Computed values

formula & symmetry & method & result & observed \\
\hline
BeCO3 & Ama2 & DFT-PBE & formation energy per atom -1.9 eV/atom & BeCO3 (phase not stated): formation enthalpy = -245 kcal/mol (298.15 K) \\
AgNbO3 & R-3c & DFT-r2SCAN & volume per atom 12 Å3/atom & AgNbO3 (Pbcm): volume = 12.15 Å³/atom (292 K, diffraction) \\